DFT results

Calculations on Li substituting for Hg (site 1 of 4) in CdHg3Te4 (Pmm2) (1 in 12) with r2SCAN yield a lattice parameter a of 4.634 Å, a b-axis length of 18.61 Å, a c-axis lattice parameter of 6.490 Å, an average distance from the dopant site to its 4 nearest neighbors of 2.740 Å and a ΔV$_{atom}$/V$_{atom}$ of -1.524 %. With PBEsol, we obtain for Ga1 In1 N2 (R$\bar{3}$m) ((0001) biaxial strain, ε = -3%) a lattice parameter a of 3.044 Å, a c-axis lattice parameter of 15.68 Å, a ρ of 8.414 g/cm3, a ⟨d$_{NN}$⟩ of 2.153 Å, a smallest first-neighbour distance of gallium of 2.114 Å and a first-shell Ga bond distance (max.) of 2.114 Å. Calculations on Li2O (Fm-3m) (at 5 GPa) with PBEsol yield a lattice parameter a of 4.505 Å, a ρ of 2.171 g/cm3, a ⟨d$_{NN}$⟩ of 1.951 Å, a smallest first-neighbour distance of lithium of 1.951 Å, a first-shell Li bond distance (max.) of 1.951 Å and a ΔV/V of -5.199 %. In the lab, Li2O (Fm-3m) at ambient pressure shows a density of 2.013 g/cm³ (given as specific gravity). In the lab, Li2O (fluorite, Fm-3m) at ambient pressure shows a = 4.61 Å. With PBEsol, we obtain for C1 Hf1 N2 Ti2 (I4/mmm) a lattice parameter a of 3.099 Å, a c-axis lattice parameter of 12.93 Å, a ρ of 8.403 g/cm3 and a ⟨d$_{NN}$⟩ of 2.109 Å. Calculations on C2 Hf1 Si1 (P3m1) (external pressure of 4 GPa) with PBEsol yield a lattice parameter a of 3.334 Å, a c-axis lattice parameter of 5.267 Å, a ρ of 7.553 g/cm3, a ⟨d$_{NN}$⟩ of 1.931 Å, a smallest first-neighbour distance of carbon of 1.841 Å and a first-shell C bond distance (max.) of 2.208 Å. Calculations on copper (Cu) (Fm$\bar{3}$m) with r2SCAN yield a lattice parameter a of 3.581 Å. In experiments on it, a = 3.61 Å (fcc, 298 K). With PBEsol, we obtain for Cu1 Rh1 (P3m1) a lattice parameter a of 2.632 Å, a c-axis lattice parameter of 8.425 Å, a ρ of 10.94 g/cm3 and a ⟨d$_{NN}$⟩ of 2.561 Å. With PBEsol, we obtain for bromellite (beryllium monoxide) (external pressure of 3 GPa) a lattice parameter a of 2.684 Å, a c-axis lattice parameter of 4.358 Å, a ρ of 3.055 g/cm3, a ⟨d$_{NN}$⟩ of 1.639 Å, a smallest first-neighbour distance of oxygen of 1.639 Å and a first-shell O bond distance (max.) of 1.646 Å. Experimentally, BeO (bromellite, P63mc) at ambient pressure has a density of 3.02 g/cm³. Experimentally, BeO (hexagonal, P63mc) at ambient pressure has a = 2.7, c = 4.384 Å. With r2SCAN, we obtain for β-sodium azide (ε_[0001] = +1%, uniaxial) a lattice parameter a of 3.573 Å, a c-axis lattice parameter of 15.43 Å, a ρ of 1.899 g/cm3, a ⟨d$_{NN}$⟩ of 1.507 Å, a smallest first-neighbour distance of sodium of 2.489 Å and a first-shell Na bond distance (max.) of 2.489 Å. Experiment gives unstrained NaN3 (F5_1 type, R-3m) a = 3.64, c = 15.2 Å. Experiment gives unstrained NaN3 (F5_1, trigonal, R-3m) a density of 1.846 g/cm³. With PBEsol, we obtain for Na1 Se2 Y1 (R$\bar{3}$m) ((0001) biaxial strain, ε = -2.4%) a lattice parameter a of 3.988 Å, a c-axis lattice parameter of 21.08 Å, a ρ of 4.630 g/cm3, a ⟨d$_{NN}$⟩ of 2.860 Å, a smallest first-neighbour distance of selenium of 2.822 Å and a first-shell Se bond distance (max.) of 2.973 Å. Experimentally, unstrained Na1 Se2 Y1 (NaFeO2 type, R-3m) has a = 4.118, c = 20.82 Å. Calculations on AlB2-type NbB2 (P6/mmm) (+1% uniaxial strain along [0001]) with PBEsol yield a lattice parameter a of 3.087 Å, a c-axis lattice parameter of 3.324 Å, a ρ of 6.933 g/cm3, a ⟨d$_{NN}$⟩ of 2.000 Å, a smallest first-neighbour distance of niobium of 2.437 Å and a first-shell Nb bond distance (max.) of 2.437 Å. As measured, unstrained NbB2 (AlB2 type, P6/mmm) has a = 3.11, c = 3.268 Å. As measured, unstrained NbB2 (hexagonal, P6/mmm) has a density of 7000 kg/m³. With r2SCAN, we obtain for Ag1 Au2 Sn1 (P$\bar{6}$m2) a lattice parameter a of 4.213 Å, a c-axis lattice parameter of 5.650 Å, a ρ of 11.86 g/cm3 and a ⟨d$_{NN}$⟩ of 2.796 Å. With PBEsol, we obtain for In2 Mg1 O6 Zn2 (R3m) ((0001) biaxial strain, ε = +2.4%) a lattice parameter a of 3.502 Å, a c-axis lattice parameter of 40.78 Å, a ρ of 5.529 g/cm3, a ⟨d$_{NN}$⟩ of 2.013 Å, a smallest first-neighbour distance of zinc of 1.939 Å and a first-shell Zn bond distance (max.) of 2.086 Å. With PBEsol, we obtain for wurtzite BP (P63mc) a lattice parameter a of 3.180 Å, a c-axis lattice parameter of 5.275 Å, a ρ of 3.005 g/cm3 and a ⟨d$_{NN}$⟩ of 1.952 Å. As measured, BP (cubic, F-43m) has a density of 2.9 g/cm³ (298 K). Calculations on B3 aluminum monophosphide with PBEsol yield a lattice parameter a of 5.468 Å, a ρ of 2.355 g/cm3 and a ⟨d$_{NN}$⟩ of 2.368 Å. When it is measured, a = 5.451 Å (cubic) and the density is 2.38 g/cm³ (zincblende). Calculations on Ge1 Si3 (P3m1) with PBEsol yield a lattice parameter a of 3.863 Å, a c-axis lattice parameter of 12.77 Å, a ρ of 3.159 g/cm3 and a ⟨d$_{NN}$⟩ of 2.369 Å. With r2SCAN, we obtain for A15 niobium-three-tin a lattice parameter a of 5.305 Å, a ρ of 8.841 g/cm3, a ⟨d$_{NN}$⟩ of 2.731 Å, a smallest first-neighbour distance of tin of 2.966 Å and a first-shell Sn bond distance (max.) of 2.966 Å. When Nb3Sn (Pm-3n) is measured, a = 5.29 Å and the density is 8.92 g/cm³ (Cr3Si type, from X-ray cell, X-ray density). Calculations on NaNCO (R3m) (at 2.5 GPa) with r2SCAN yield a lattice parameter a of 3.436 Å, a c-axis lattice parameter of 15.03 Å, a ρ of 2.108 g/cm3, a ⟨d$_{NN}$⟩ of 1.490 Å, a smallest first-neighbour distance of carbon of 1.182 Å and a first-shell C bond distance (max.) of 1.224 Å. Experimentally, NaNCO (F5_1 type, R3m) at ambient pressure has a density of 1.937 g/cm³. Experimentally, NaNCO (R3m) at ambient pressure has a = 3.576, c = 15.1 Å. Calculations on Heusler ScCu2Ga (Fm-3m) with PBEsol yield a lattice parameter a of 6.101 Å, a ρ of 7.070 g/cm3 and a ⟨d$_{NN}$⟩ of 2.642 Å. In experiments on ScCu2Ga (Fm-3m), a = 6.158 Å (diffraction). Calculations on K1 Sb1 Zn1 (P$\bar{6}$m2) with PBEsol yield a lattice parameter a of 4.488 Å, a c-axis lattice parameter of 5.306 Å, a ρ of 4.059 g/cm3, a ⟨d$_{NN}$⟩ of 2.963 Å, a smallest first-neighbour distance of antimony of 2.591 Å and a first-shell Sb bond distance (max.) of 2.591 Å. With PBEsol, we obtain for zinc-blende aluminium arsenide (F$\bar{4}$3m) a lattice parameter a of 5.681 Å, a ρ of 3.691 g/cm3, a ⟨d$_{NN}$⟩ of 2.460 Å, a smallest first-neighbour distance of aluminum of 2.460 Å and a first-shell Al bond distance (max.) of 2.460 Å. In experiments on it, a = 5.661 Å (zincblende, 298 K) and the density is 3.76 g/cm³ (zincblende, calculated from lattice parameter). Calculations on zinc indium selenide (ZnIn$_2$Se$_4$) (C2) with PBEsol yield a lattice parameter a of 8.018 Å, a b-axis length of 11.47 Å, a c-axis lattice parameter of 5.672 Å, a ρ of 5.497 g/cm3 and a ⟨d$_{NN}$⟩ of 2.499 Å. Experimentally, ZnIn2Se4 (defect chalcopyrite, I-4) has a density of 5.44 g/cm³. Calculations on a S$_{\mathrm{N}}$ center (site 1 of 8) in Mo1 N2 W1 (P3m1) (x_S = 4.17%) with r2SCAN yield a lattice parameter a of 2.865 Å, a c-axis lattice parameter of 23.16 Å, an average distance from the dopant site to its 6 nearest neighbors of 2.330 Å and a ΔV$_{atom}$/V$_{atom}$ of 1.777 %. With PBEsol, we obtain for As1 Nb1 Si1 (P4/nmm) a lattice parameter a of 3.475 Å, a c-axis lattice parameter of 7.874 Å, a ρ of 6.842 g/cm3, a ⟨d$_{NN}$⟩ of 2.595 Å, a smallest first-neighbour distance of niobium of 2.653 Å and a first-shell Nb bond distance (max.) of 2.811 Å. When it is measured, a = 3.491, c = 7.899 Å.